Q: What cell volume has been measured for KAgC2S2N2 (Pbca, 64 atoms per cell, 213 K, diffraction)?
A: 1293 Å³, or 20.21 Å³ per atom.

Task: give the experimental result for Ba4Y2Cu6O13 (Pmmm, 25 atoms per cell, diffraction).
Answer: cell volume 347.9 Å³, or 13.92 Å³ per atom

Q: What cell volume has been measured for K2CuP2O7 (orthorhombic Pbnm, Pnma, 48 atoms per cell, Pbnm setting, powder X-ray diffraction)?
A: 722.1 Å³, or 15.04 Å³ per atom.

Q: What cell volume has been measured for GdMg3 (BiF3 type (D03), Fm-3m, 16 atoms per cell)?
A: 390.6 Å³, or 24.41 Å³ per atom.

Task: give the experimental result for Mn3B7IO13 (Pca21, 96 atoms per cell, diffraction).
Answer: cell volume 940.3 Å³, or 9.79 Å³ per atom

Q: What cell volume has been measured for Ba2Nb5O9 (P4/mmm, Z = 1, X-ray diffraction)?
A: 213 Å³, or 13.32 Å³ per atom.

Q: What cell volume has been measured for CuGaTe2 (I-42d, Z = 4)?
A: 427 Å³, or 26.69 Å³ per atom.

Task: give the experimental result for SnS2 (CdI2 type, P-3m1, 3 atoms per cell).
Answer: cell volume 66.39 Å³, or 22.13 Å³ per atom

Q: What cell volume has been measured for CuSe (hexagonal, P63/mmc, 12 atoms per cell)?
A: 232 Å³, or 19.34 Å³ per atom.

Q: What cell volume has been measured for Cs3CdH5 (I4/mcm, Z = 4)?
A: 893.5 Å³, or 24.82 Å³ per atom.

Task: give the experimental result for CaCO3 (calcite, R-3c, hexagonal axes, Z = 6, powder, precipitated at 50 C, no additive, XRD).
Answer: cell volume 369.4 Å³, or 12.31 Å³ per atom

Q: What cell volume has been measured for SrTiO3 (Pm-3m, Z = 1, diffraction)?
A: 59.55 Å³, or 11.91 Å³ per atom.

Task: give the experimental result for C (graphite (A9), P63/mmc, 4 atoms per cell).
Answer: cell volume 35.38 Å³, or 8.84 Å³ per atom

Q: What cell volume has been measured for NdScO3 (Pnma, 20 atoms per cell, diffraction)?
A: 257.9 Å³, or 12.90 Å³ per atom.

Q: What cell volume has been measured for Ag3Sn (Pmmn, 8 atoms per cell, diffraction)?
A: 147.9 Å³, or 18.49 Å³ per atom.

Task: give the experimental result for UAsS (P4/nmm, 6 atoms per cell, diffraction).
Answer: cell volume 122.4 Å³, or 20.41 Å³ per atom